formula, symmetry, expt., method, result
ordered BaTe₀.₇₅Se₀.₂₅, Cmmm, -, r2SCAN+rVV10, hole mass (along c) 0.69 m_e; hole mass (along a) 0.76 m_e; hole mass (along b) 0.80 m_e
BaAgVS4, P21/m, -, r2SCAN+rVV10, hole mass (at 4° from the normal to the bc plane) 0.91 m_e; hole mass (along b) 1.6 m_e; hole mass (at 4° from c) 2.6 m_e
CsPbBr₃, P4/mbm, CsPbBr3 (Pnma): hole mass = 0.26 m_e (angle-resolved photoelectron spectroscopy), r2SCAN+rVV10, hole mass (in the ab plane) 0.27 m_e; hole mass (along c) 0.22 m_e
Ba₃Bi₂O, Pbam, -, r2SCAN+rVV10, hole mass (along c) 0.28 m_e; hole mass (along a) 1.2 m_e; hole mass (along b) 3.0 m_e
C₁₂H₁₀BrN₃O₂S, P1̄, -, r2SCAN+rVV10, hole mass (at 16° from [1−1−1]) 1.7 m_e; hole mass (at 21° from [111]) 6.5 m_e; hole mass (at 21° from [01−1]) 32 m_e
Na2PmYS4, P2/m, -, DFT-r2SCAN, hole mass (at 5° from the normal to the ab plane) 1.4 m_e; hole mass (across that direction) 1.2 m_e
PtGaTaO₆, P4₂nm, -, DFT-r2SCAN, hole mass (in the ab plane) 2.3 m_e
AgPdF₃, P2₁/m, -, DFT-r2SCAN, hole mass (along b) 0.90 m_e; hole mass (at 3° from c) 3.6 m_e